Computed values

PET-OMAD-S+D3(BJ) (machine-learned potential) run on NiAs-type BaO (space group P63/mmc) finished: lowest zone-centre optic mode frequency (negative when imaginary) = 86.40 cm-1, isotropic average of the lattice thermal conductivity tensor at room temperature = 5.364 W m⁻¹ K⁻¹, κL (⊥ c, 300 K) = 4.727 W m⁻¹ K⁻¹, c-axis lattice thermal conductivity at room temperature = 6.636 W m⁻¹ K⁻¹, isotopically pure lattice thermal conductivity κ_pure at room temperature, averaged over x, y and z = 5.378 W m⁻¹ K⁻¹; vs lab value: BaO (Fm-3m): thermal conductivity = 3 W/(m K) (ceramic, 298 K), thermal conductivity = 2.3 W/(m K) (300 K), thermal conductivity = 3 W/(m K) (300 K, experimental value quoted from Landolt-Börnstein)
HSE06 run on TaCo2In (space group Fm-3m), on the lattice of TaRu2In finished: lowest zone-centre optic mode frequency (negative when imaginary) = 128.8 cm-1
LDA run on CH3Cl (space group P21/c) (remark: doubtful: the cells may differ in a second way, such as a distortion that only some of them made, so their differences needn't come from the stated change) finished: lowest zone-centre optic mode frequency (negative when imaginary) = -85.50 cm-1
r2SCAN run on Nb₂TiSiC₄ (space group P3m1, trigonal) finished: lowest zone-centre optic mode frequency (negative when imaginary) = 81.84 cm-1